Computed values

compound	space group	observed	theory	result
scheelite HoVO$_{4}$	-	bulk modulus = 160 GPa (powder, high-pressure XRD in argon)	DFT-r2SCAN	elastic shear modulus 67.2 GPa; elastic modulus 177 GPa; Poisson coefficient 0.32; theoretical density 6.68 g/cm^3; bulk modulus B 163 GPa; A$_{U}$ 0.42
zinc-blende BePo	F-43m	-	DFT-r2SCAN	elastic shear modulus 35 GPa; elastic modulus 85 GPa
tetragonal H2 Li2 Pd1	I4/mmm	-	DFT-r2SCAN	elastic shear modulus 33 GPa; elastic modulus 80 GPa
KSnAs	P63mc	-	r2SCAN+rVV10	elastic shear modulus 20 GPa; elastic modulus 49 GPa
hexagonal Mg1 Sm1 Tl1	P-62m	-	DFT-r2SCAN	elastic shear modulus 41.9 GPa; elastic modulus 101 GPa; Poisson coefficient 0.21; theoretical density 7.98 g/cm^3; bulk modulus B 57.7 GPa; A$_{U}$ 0.29
monoclinic C$_{14}$H$_{6}$CaCuN$_{2}$O$_{8}$	P2$_{1}$/c	-	r2SCAN+rVV10	elastic shear modulus 10.4 GPa; elastic modulus 27.6 GPa; Poisson coefficient 0.33; theoretical density 2.15 g/cm^3; bulk modulus B 23.5 GPa; A$_{U}$ 6.7
monoclinic Au2 Pd1 Pt1 Sr8	P2/m	-	DFT-r2SCAN	elastic shear modulus 11.4 GPa; elastic modulus 29.5 GPa; Poisson coefficient 0.30; theoretical density 4.83 g/cm^3; bulk modulus B 24.0 GPa; A$_{U}$ 0.32
cubic K$_{2}$TeCl$_{6}$	Fm-3m	K2TeCl6 (phase not stated): density = 2.645 g/cm³	r2SCAN+rVV10	elastic shear modulus 9.3 GPa; elastic modulus 24.1 GPa; Poisson coefficient 0.29; theoretical density 2.75 g/cm^3; bulk modulus B 18.9 GPa; A$_{U}$ 0.30
orthorhombic Ba1 Cu2 S2	Pnma	-	DFT-r2SCAN	elastic shear modulus 35 GPa; elastic modulus 91 GPa
rhombohedral As2 Ru3 V2	R3m	-	DFT-r2SCAN	elastic shear modulus 73.9 GPa; elastic modulus 198 GPa; Poisson coefficient 0.34; theoretical density 9.03 g/cm^3; bulk modulus B 205 GPa; A$_{U}$ 0.23
orthorhombic Al1 La3 Te6	Cmc2$_{1}$	-	r2SCAN+rVV10	elastic shear modulus 17.8 GPa; elastic modulus 46.6 GPa; Poisson coefficient 0.31; theoretical density 5.61 g/cm^3; bulk modulus B 40.2 GPa; A$_{U}$ 0.19
tetragonal Be2 O4 Si1	I-42m	Be2 O4 Si1 (R-3): shear modulus = 98.9 GPa (isotropic average of measured elastic constants)	DFT-r2SCAN	elastic shear modulus 103 GPa; elastic modulus 253 GPa
tetragonal Ag4 Ba2 Sb1 Sn3	P-4m2	-	DFT-r2SCAN	elastic shear modulus 16.7 GPa; elastic modulus 45.4 GPa; Poisson coefficient 0.36; theoretical density 7.27 g/cm^3; bulk modulus B 54.2 GPa
orthorhombic YInO$_{3}$	-	-	DFT-r2SCAN	elastic shear modulus 63.5 GPa; elastic modulus 169 GPa; Poisson coefficient 0.33; theoretical density 6.47 g/cm^3; bulk modulus B 158 GPa; A$_{U}$ 0.47
Bi3RhZrIr3O14	R-3m	-	DFT-PBEsol	elastic shear modulus 93 GPa; elastic modulus 245 GPa
EuZrS3	Pnma	-	DFT-r2SCAN	elastic shear modulus 39.3 GPa; elastic modulus 100 GPa; Poisson coefficient 0.28; theoretical density 4.91 g/cm^3; bulk modulus B 73.3 GPa; A$_{U}$ 0.46
orthorhombic Ag3 Au4	Immm	-	DFT-r2SCAN	elastic shear modulus 28.2 GPa; elastic modulus 78.9 GPa; Poisson coefficient 0.40; theoretical density 15.2 g/cm^3; bulk modulus B 131 GPa; A$_{U}$ 0.96
monoclinic La6 Sc1 Zn2	C2/m	-	DFT-r2SCAN	elastic shear modulus 16.0 GPa; elastic modulus 41.5 GPa; Poisson coefficient 0.29; theoretical density 6.07 g/cm^3; bulk modulus B 33.7 GPa; A$_{U}$ 0.49
tetragonal Cd1 Gd2 Pd2	P4/mbm	-	DFT-r2SCAN	elastic shear modulus 29.4 GPa; elastic modulus 79.0 GPa; Poisson coefficient 0.35; theoretical density 9.49 g/cm^3; bulk modulus B 85.2 GPa; A$_{U}$ 0.40
kroehnkite Na$_{2}$Cu(SO$_{4}$)$_{2}$·2H$_{2}$O	-	density = 2.9 g/cm³ (kroehnkite)	DFT-r2SCAN	elastic shear modulus 25.6 GPa; elastic modulus 64.6 GPa; Poisson coefficient 0.26; theoretical density 2.94 g/cm^3; bulk modulus B 44.9 GPa; A$_{U}$ 0.26
monoclinic Ga1 La8 Zn2	C2/m	-	DFT-r2SCAN	elastic shear modulus 12.0 GPa; elastic modulus 32.4 GPa; Poisson coefficient 0.35; theoretical density 6.41 g/cm^3; bulk modulus B 34.2 GPa; A$_{U}$ 3.1
orthorhombic Al1 Cd1 Sb1 Se1	Pca2$_{1}$	-	r2SCAN+rVV10	elastic shear modulus 22 GPa; elastic modulus 59 GPa
orthorhombic Co3 Sc2 Ta1	Cmmm	-	DFT-r2SCAN	elastic shear modulus 81.5 GPa; elastic modulus 204 GPa; Poisson coefficient 0.25; theoretical density 8.18 g/cm^3; bulk modulus B 136 GPa; A$_{U}$ 0.01
monoclinic As4 Hf3 Ni2 Pd2	Pm	-	DFT-r2SCAN	elastic shear modulus 62.9 GPa; elastic modulus 164 GPa; Poisson coefficient 0.31; theoretical density 10.4 g/cm^3; bulk modulus B 141 GPa; A$_{U}$ 0.12